Calculated properties

crystal & symmetry & case & functional & remark & result & experiment \\
\hline
triclinic ReTe$_{2}$Cl$_{12}$ & #2 & - & r2SCAN+rVV10 & - & electron DOS mass m$_{de}$ 5.3 m₀; effective density of states for electrons at T = 300 K 3.1e+20 cm⁻³; energy difference from the first conduction band to the next with the same spin 0.05 eV; hole effective mass 6.7 m₀; effective hole mass for density of states calculations 6.7 m₀; effective density of states in the valence band at 300 K 4.3e+20 cm⁻³ & - \\
KCa2Nb3O10 & P21/m & - & r2SCAN & - & ΔE$_{hull}$ 10 meV atom⁻¹; cohesive energy per atom 6.35 eV per atom; density 4.20 g/cm3 & - \\
rhombohedral Rh$_{3}$FeZn$_{2}$O$_{8}$ & #166 & - & r2SCAN+U & - & mean force-constant self-term for Zn 151 N/m; mean force-constant self-term for Fe 209 N/m; mean force-constant self-term for Rh 514 N/m; mean force-constant self-term for O 236 N/m & - \\
trigonal CeSrNaF$_{6}$ & #143 & - & HSE06 & - & theoretical smallest direct gap 4.84 eV & - \\
KLiBeF4 & P63 & - & r2SCAN & - & elastic stiffness constant C$_{11}$ 56.8 GPa; elastic stiffness constant C$_{12}$ 28.6 GPa; elastic stiffness constant C$_{13}$ 23.1 GPa; elastic stiffness constant C$_{33}$ 82.2 GPa; elastic stiffness constant C$_{44}$ 20.2 GPa & - \\
Tb2B & R-3m & - & PBEsol & - & net magnetization 4.38 μB/atom & - \\
InSb & Cmcm & +2% biaxial strain in the (100) plane & LDA & - & theoretical electronic band gap 0.00 eV & unstrained InSb (zinc blende, F-43m): band gap = 0.17 eV (300 K, FTIR transmittance) \\
LiCaBi & Pnma & - & r2SCAN+rVV10 & - & E$_{f}$ -0.97 eV per atom & - \\
orthorhombic AgYPbS$_{2}$Se & #63 & - & r2SCAN & - & lowest zone-center optical phonon frequency (negative if imaginary) -36.92 cm-1 & - \\
orthorhombic ordered Ag$_{7}$In$_{0.5}$Ga$_{0.5}$ & #38 & - & r2SCAN & - & smallest silver–silver separation d$_{min}$ 2.88 Å; nearest-neighbour bond length d(Ag–Ga) 2.90 Å; nearest-neighbour bond length d(Ag–In) 2.91 Å & - \\
orthorhombic AlNaRb$_{2}$Sb$_{2}$ & #72 & - & r2SCAN+rVV10 & - & m*$_{h}$,∥c 0.88 m₀; hole effective mass along the a axis 1.9 m₀; effective mass of holes in the b direction 15 m₀ & - \\
monoclinic Pt$_{3}$CaSi$_{2}$ & #12 & - & r2SCAN & - & interband imaginary permittivity ε″ at 0.5 eV 58; interband imaginary permittivity ε″ at 0.75 eV 57; interband imaginary permittivity ε″ at 1 eV 39; interband imaginary permittivity ε″ at 1.25 eV 30; interband imaginary permittivity ε″ at 1.5 eV 27; interband imaginary permittivity ε″ at 2 eV 17 & - \\
orthorhombic Tc$_{4}$ThGe$_{2}$(211) & #58 & - & r2SCAN & - & r2SCAN energy change on adsorption of N$_{2}$ without dissociation -1.34 eV & - \\
trigonal AgAsSe$_{2}$ & #156 & - & HSE06 & - & theoretical smallest direct gap 0.63 eV; theoretical energy gap including spin-orbit interaction 0.36 eV; theoretical direct gap E$_{g}$,dir with spin-orbit coupling included 0.36 eV & AgAsSe2 (rocksalt (B1), Fm-3m): band gap = 0.9 eV \\
orthorhombic AlH$_{3}$ (aluminum trihydride) & #58 & - & r2SCAN & - & effective mass of holes in the b direction 0.52 m₀; hole effective mass along the a axis 0.74 m₀; m*$_{h}$,∥c 7.0 m₀ & - \\
27R-carborundum & #160 & vacant C site, site 3a at 0 0 0.25 & r2SCAN with HSE06 band edges & - & E$_{ZPL}$ (hole capture, initial charge +1) 1.68 eV; d$_{FC}$ (hole capture, initial charge state +1) 0.65 eV; average vibrational quantum for hole capture by a center of charge +1 63 meV; lower bound on the Huang–Rhys factor S for hole capture in charge state +1 10.4; classical hole capture barrier (q = +1) 0.41 eV; vertical emission energy for radiative hole capture by the +1 state 1.03 eV & - \\
orthorhombic SnGaAuZr & #47 & - & r2SCAN & - & position of the reflectivity dip 660 nm; reflectance at the local minimum of the reflection spectrum 52 % & - \\
cubic Zr$_{3}$CeBa$_{4}$O$_{12}$ & #229 & - & r2SCAN & - & 4d-projected electron count per Zr site in the occupied bands 1.8; zirconium 4d band centre (filled states only, valence band top at zero) -2.57 eV; 2p-projected electron count per O site in the occupied bands 5.0; oxygen 2p band centre (filled states only, valence band top at zero) -1.57 eV & - \\
P-3m1 Sc2C(01-11) on I-42m Ag2ZnSnS4(103) & - & - & r2SCAN+rVV10 & - & d$_{min}$ (film–substrate) 2.24 Å; interface dipole -1.79 eV & - \\
Fm-3m Pt(100) on I4/mmm Ca4P2O(001) & - & - & r2SCAN+rVV10 with HSE06 band edges & this method failed a lab check: a barrier's change between two metals on one substrate & Φ$_{Bn}$ 0.419 eV; Φ$_{Bp}$ 1.62 eV & - \\
monoclinic ordered In$_{0.5}$Al$_{0.5}$BN$_{2}$ & #6 & -2.25% uniaxial strain along [001], other dimensions held & r2SCAN & - & E(ε) − E(0) 7.473 meV atom⁻¹; applied uniaxial stress (σ > 0 for tension) -11.41 GPa & - \\
SrAg5Sn2 & Immm & - & r2SCAN & - & PDOS(E$_{F}$) of strontium 4d orbitals per eV per atom of Sr 0.47; PDOS(E$_{F}$) of silver 4d orbitals per eV per atom of Ag 0.058; PDOS(E$_{F}$) of tin 5s orbitals per eV per atom of Sn 0.043; PDOS(E$_{F}$) of tin 5p orbitals per eV per atom of Sn 0.74 & - \\
alpha-quartz silicon(IV) oxide & - & complex of Al replacing Si and the F interstitial & PBE0 & Al_Si–F_i(0) can rearrange into a lower defect; Al_Si–F_i can rearrange into a lower defect & trap level E$_{t}$ − E$_{v}$ (0/+) 0.48 eV; acceptor ionization energy (−/0) 2.80 eV & - \\
orthorhombic Fe$_{2}$Si (diiron silicide) & #62 & - & r2SCAN & - & PDOS(E$_{F}$) of iron 3d orbitals per eV per atom of Fe 0.58; PDOS(E$_{F}$) of silicon 3p orbitals per eV per atom of Si 0.16 & - \\